Computed values

Task: estimate the r²SCAN result for YSc$_2$Cu$_4$Si$_4$ (space group Immm, orthorhombic).
Answer: yttrium electric field gradient (V$_{zz}$) 3.15 ×10²¹ V/m², electric field gradient asymmetry η at the yttrium nucleus 0.05, scandium electric field gradient (V$_{zz}$) 1.69 ×10²¹ V/m², electric field gradient asymmetry η at the scandium nucleus 0.30, unsigned quadrupole coupling constant (QCC) of Sc 9.00 MHz and frequency of the uppermost Sc NQR line 1.91 MHz

Task: estimate the HSEsol result for BiCu$_{16}$Zn$_7$AlSi$_7$Te$_{32}$ (space group Cm, monoclinic).
Answer: ΔE$_f$ -0.28 eV per atom

Q: What does PET-OMAD-S (machine-learned potential) give for Ga$_3$BN$_2$P$_2$ (space group P$\bar{4}$m2, tetragonal)?
A: The volume is 13.3 Å³/atom.

Task: estimate the LDA result for the (051) surface of Zr5In7Ga5Sn3 (space group F222).
Answer: work function φ 4.32 eV

Q: What does PBEsol give for La$_2$Ni$_2$GeAs (space group P$\bar{6}$m2, hexagonal)?
A: The electrical resistivity at 300 K is 61.2 micro-ohm cm.

Task: estimate the r²SCAN result for Zr$_3$Pd$_2$PtIn$_3$ (space group P$\bar{6}$2m, hexagonal).
Answer: density of states at the Fermi level with spin-orbit coupling 0.33 per eV per atom

Q: What does r²SCAN give for AgAuGa$_2$S$_4$ (space group I$\bar{4}$, tetragonal) (1 + 1 superlattice)?
A: The ΔE$_f$ is -0.55 eV per atom.

Task: estimate the r²SCAN with HSE06 band edges result for a N-on-S substitution in rocksalt CdS (space group Fm$\bar{3}$m, cubic) (in the growth that favours it most).
Answer: ΔE$_f$(q = +3) with the Fermi energy at the VBM 2.09 eV, ΔE$_f$(q = +2) with the Fermi energy at the VBM 1.61 eV, ΔE$_f$(q = 0) with the Fermi energy at the VBM 3.56 eV and ΔE$_f$(q = -1) with the Fermi energy at the VBM 4.22 eV

Task: estimate the r²SCAN with HSE06 band edges result for a La-on-Y substitution in YF$_3$ (space group P6$_3$/m, hexagonal) (in the growth that favours it most).
Answer: formation energy with the Fermi level at midgap 0.45 eV

Task: estimate the r²SCAN+U result for the (001) surface of TiVO4 (space group C2/m) (ending in O over VO).
Answer: perpendicular relaxation of the outermost oxygen atoms away from the slab's central plane 0.06 angstrom

Task: estimate the r²SCAN with spin–orbit coupling result for NdPt3B (space group P4mm) (remark: The undoped crystal's own electrons and holes change the coefficient by 10 μV/K or more up to 10²¹ per cm³ at 300 K, up to 10²¹ at 600 K and up to 10²¹ at 900 K, and the second set's often at heavier doping and lower temperature too. Those values, of which some even have their sign reversed, hang on the overlap, and on giving electrons and holes the same relaxation time. r2SCAN can close a real gap. In the DFT code and without spin-orbit coupling, HSE06 gives these bands no gap).
Answer: Seebeck coefficient S of the undoped material at 300 K -2 uV/K, Seebeck coefficient S of the undoped material at 600 K -4 uV/K and Seebeck coefficient S of the undoped material at 900 K -4 uV/K

Q: What does r²SCAN give for LaCoIr$_2$Al$_4$ (space group R$\bar{3}$m, rhombohedral)?
A: The plasma frequency is 3.89 eV, the RMS Fermi velocity is 5.25 ×10⁵ m/s, the bulk resistivity × electron mean free path is 18.2 ×10⁻¹⁶ Ω m², the minimum plasma frequency is 1.35 eV, the highest plasma frequency ω$_p$ in any direction is 4.67 eV and the electrical resistivity times electron mean free path (ρ·λ) for transport along the best axis is 12.7 ×10⁻¹⁶ Ω m².

Q: What does r²SCAN with HSE06 band edges give for Cu vacancy in Cu2SiSeS2 (space group Imm2)?
A: The acceptor ionization energy (0/-1) is 0.06 eV and the (0/-1) thermodynamic transition level below the conduction band edge is 1.21 eV.

Task: estimate the HSE06 with spin–orbit coupling result for electrons as charge carriers in CaCN$_2$ (space group R$\bar{3}$m, rhombohedral).
Answer: Seebeck coefficient at 300 K and a carrier concentration of 1e+18 cm⁻³ -432 uV/K, Seebeck coefficient at 300 K and a carrier concentration of 1e+19 cm⁻³ -239 uV/K, Seebeck coefficient at 300 K and a carrier concentration of 1e+20 cm⁻³ -83 uV/K and Seebeck coefficient at 300 K and a carrier concentration of 1e+21 cm⁻³ -35 uV/K

Q: What does r²SCAN+U give for TaV$_3$O$_6$ (space group R3, rhombohedral)?
A: The net spin moment is 0.20 μ_B/atom.

Q: What does HSE06 give for LiAgBeGeS4 (space group Pc)?
A: The ΔE$_f$ is -0.79 eV per atom.

Task: estimate the r²SCAN result for Y$_3$U$_2$Ru$_4$ (space group C2/m, monoclinic).
Answer: computed E$_{gap}$ 0.00 eV

Task: estimate the OFR2 result for Ag$_4$Cu$_3$Al (space group I4/mmm, tetragonal) (on the lattice of Pt4Cu3Al).
Answer: computed E$_{gap}$ 0.00 eV

Q: What does r²SCAN give for Sc2Rh3Sn (space group P-3m1)?
A: The volume is 16.5 Å³/atom.

Q: What does r²SCAN+rVV10 shifted to the HSE06 gap give for C$_7$H$_5$Cl$_2$FN$_2$O$_3$ (space group P$\bar{1}$, triclinic)?
A: The refractive index for 589 nm light polarised at an angle of 21° to the a-axis is 1.57, the refractive index at 589 nm in a direction 37° from the b axis is 1.85 and the refractive index at 44° from [001] at a wavelength of 589 nm is 1.94.

Q: What does the study of a defect (r²SCAN, along one configuration coordinate) give for a Ni-on-Al substitution in ordered Ga$_{0.125}$Al$_{0.875}$N (space group Cm, monoclinic)?
A: The FWHM of the defect emission band at 300 K is 0.55 eV and the defect Huang-Rhys factor S is 7.2.

Q: What does r²SCAN give for Zr3Al (space group Pm-3n)?
A: The occupation n_4d per Zr atom is 3.1, the E$_F$-referenced center of mass of the occupied Zr 4d partial DOS is -1.43 eV, the occupation n_3p per Al atom is 2.5 and the E$_F$-referenced center of mass of the occupied Al 3p partial DOS is -2.14 eV.

When MgB2 (P6/mmm) is measured, the volume is 9.68 Å³/atom (diffraction).
Q: What does PET-OMAD-S (machine-learned potential) give for hexagonal MgB$_2$?
A: The volume is 9.5 Å³/atom.

Q: What does r²SCAN give for BaIn$_6$ (space group P4/nbm, tetragonal) (remark: +0.09 eV and +0.23 eV on other faces)?
A: The hydrogen adsorption energy calculated with the r²SCAN functional is -0.13 eV.